At the DSH level, Si substituting for N (site 2 of 2) in Mg3HfTi2N6 [C2/m] (1 in 18) shows a calculated width of the largest electronic gap close to E_F of 0.331 eV, a calculated E_gap (HOMO-LUMO) of 0.000 eV, a M_tot per cell of 1 μB and a max. atomic spin moment m_s of 0.243 μB. According to HSE06, a neutral missing S atom (v_S) (site 2 of 3) in InGaS₃ [P6₁] (calculated in a cell of 30 atoms) has a calculated width of the largest electronic gap close to E_F of 2.681 eV and a calculated E_gap (HOMO-LUMO) of 2.681 eV. As measured, undoped InGaS3 (P61) has a band gap of 2.73 eV (imaging spectroscopic ellipsometry). At the HSE06 level, a Nb atom occupying a Sc lattice site (Nb_Sc) in scheelite-type ScVO₄ [I4₁/a] (site fraction 1/8) shows a calculated width of the largest electronic gap close to E_F of 2.383 eV, a calculated E_gap (HOMO-LUMO) of 2.383 eV, a M_tot per cell of 2 μB and a max. atomic spin moment m_s of 0.782 μB. When undoped ScVO4 (I41/amd) is measured, the optical gap is 3.49 eV (77 K, lowest band of the luminescence excitation spectrum). According to DD-r²SCANH, Hf2PtS6 [P-3m1] has a calculated width of the largest electronic gap close to E_F of 1.560 eV and a calculated E_gap (HOMO-LUMO) of 1.560 eV. At the HSE06 level, CdZn₅Te₆ [P4̄m2] shows a calculated width of the largest electronic gap close to E_F of 2.027 eV and a calculated E_gap (HOMO-LUMO) of 2.027 eV. At the B1WC level, Hf₃Ni₄As₄ [Fmm2] shows a calculated width of the largest electronic gap close to E_F of 1.048 eV and a calculated E_gap (HOMO-LUMO) of 1.048 eV. At the HSE06 level, MgGeO₃ ilmenite shows a calculated width of the largest electronic gap close to E_F of 5.938 eV and a calculated E_gap (HOMO-LUMO) of 5.938 eV. Experiment gives MgGeO3 (Pbca) an optical gap of 5.68 eV (polycrystal, 295 K, diffuse reflectance). At the HSE06+D3(BJ) level, ZrSSe [P2/m] shows a calculated width of the largest electronic gap close to E_F of 1.138 eV and a calculated E_gap (HOMO-LUMO) of 1.138 eV. In the lab, ZrSSe (alloy, P-3m1) shows a band gap of 1.32 eV (optical absorption). According to HSE06+D3(BJ), an Au atom occupying a Ga lattice site (Au_Ga) in h-GaTe (site fraction 1/16) has a calculated width of the largest electronic gap close to E_F of 0.304 eV and a calculated E_gap (HOMO-LUMO) of 0.304 eV. Experiment gives GaTe (P63/mmc) a smallest direct gap of 1.45 eV (film, optical transmission). According to GW (G₀W₀@r²SCAN), a Sn atom occupying an As lattice site (Sn_As) in AsOF [Pna2₁] (site fraction 1/8) (remark: doubtful) has a calculated width of the largest electronic gap close to E_F of 2.983 eV. According to DD-RSH-CAM, Ge substituting for Si in Al2SiO5 [Pnnm] (1 in 4) has a calculated width of the largest electronic gap close to E_F of 9.197 eV and a calculated E_gap (HOMO-LUMO) of 9.197 eV. Experiment gives undoped Al2SiO5 (andalusite, Pnnm) a band gap of 9.2 eV (300 K, normal-incidence specular reflectance). According to HSE06, a Ni atom occupying a Pb lattice site (Ni_Pb) in rock-salt PbSe (site fraction 1/16) has a calculated width of the largest electronic gap close to E_F of 0.849 eV, a calculated E_gap (HOMO-LUMO) of 0.849 eV, a M_tot per cell of 2 μB and a max. atomic spin moment m_s of 1.569 μB. When undoped PbSe (Fm-3m) is measured, the band gap is 0.28 eV (direct). According to DD-RSH-CAM, a neutral Pb antisite on the Ba site (Pb_Ba) (site 1 of 2) in Ba₃Ti₂PbO₉ [Amm2] (calculated in a cell of 30 atoms) has a calculated width of the largest electronic gap close to E_F of 2.722 eV and a calculated E_gap (HOMO-LUMO) of 2.722 eV. According to DD-RSH-CAM, SnPt₃S₄Se₄ [P3̄m1] has a calculated width of the largest electronic gap close to E_F of 0.794 eV and a calculated E_gap (HOMO-LUMO) of 0.794 eV. According to HSE06, BaSrZnAs₂ [Cmc2₁] has a calculated width of the largest electronic gap close to E_F of 1.108 eV and a calculated E_gap (HOMO-LUMO) of 1.108 eV. At the LDA level, pyrite-type GeN₂ shows a calculated width of the largest electronic gap close to E_F of 2.770 eV and a calculated E_gap (HOMO-LUMO) of 2.770 eV. According to B3LYP, a Cl atom occupying an O lattice site (Cl_O) in double perovskite Ba₂MgMoO₆ (site fraction 1/24) (remark: doubtful: the cells may be in different spin or electronic states, so their differences needn't come from the stated change) has a calculated width of the largest electronic gap close to E_F of 3.124 eV, a M_tot per cell of 0.250 μB and a max. atomic spin moment m_s of 0.207 μB. In the lab, undoped Ba2MgMoO6 (Fm-3m) shows a band gap of 2.7 eV (powder, diffuse reflectance). At the r2SCAN level, a neutral missing S atom (v_S) (site 1 of 2) in a sheet of HfTiSnS₆ (calculated in a cell of 36 atoms) shows a calculated width of the largest electronic gap close to E_F of 0.714 eV and a calculated E_gap (HOMO-LUMO) of 0.714 eV. At the mBJ level, chalcopyrite AgGaTe₂ shows a calculated width of the largest electronic gap close to E_F of 1.171 eV and a calculated E_gap (HOMO-LUMO) of 1.171 eV. Experimentally, it has a band gap of 1.35 eV (chalcopyrite). According to HLE16, a neutral missing Sn atom (v_Sn) in SnGe₃Te₄ [Pm] (calculated in a cell of 32 atoms) has a calculated width of the largest electronic gap close to E_F of 0.919 eV and a calculated E_gap (HOMO-LUMO) of 0.000 eV. According to DD-RSH-CAM, a S atom occupying an O lattice site (S_O) (site 2 of 6) in ε-Ag₂V₄O₁₁ (S doping level: 9.09%) has a calculated width of the largest electronic gap close to E_F of 2.596 eV and a calculated E_gap (HOMO-LUMO) of 2.596 eV. As measured, Ag2V4O11 (C2/m) has a band gap of 2.0 eV (nanostructure, diffuse reflectance). At the PBE0 level, In₆GaSb₇ [P1] shows a calculated width of the largest electronic gap close to E_F of 0.930 eV and a calculated E_gap (HOMO-LUMO) of 0.930 eV. At the HSE06 level, a Ta atom occupying an Ag lattice site (Ta_Ag) in chalcopyrite AgInSe₂ (site fraction 1/8) (remark: doubtful: the moment doesn't fit the electron count, so bands are partly filled on this k-mesh) shows a calculated width of the largest electronic gap close to E_F of 0.563 eV, a calculated E_gap (HOMO-LUMO) of 0.000 eV, a M_tot per cell of 1.25 μB and a max. atomic spin moment m_s of 0.656 μB. As measured, undoped AgInSe2 (chalcopyrite, I-42d) has a band gap of 1.24 eV. According to HSE06, a neutral missing Zn atom (v_Zn) (site 3 of 3) in MgZnSe₂ [Cm] (calculated in a cell of 24 atoms) has a calculated width of the largest electronic gap close to E_F of 1.947 eV, a calculated E_gap (HOMO-LUMO) of 0.154 eV, a M_tot per cell of 2 μB and a max. atomic spin moment m_s of 0.366 μB.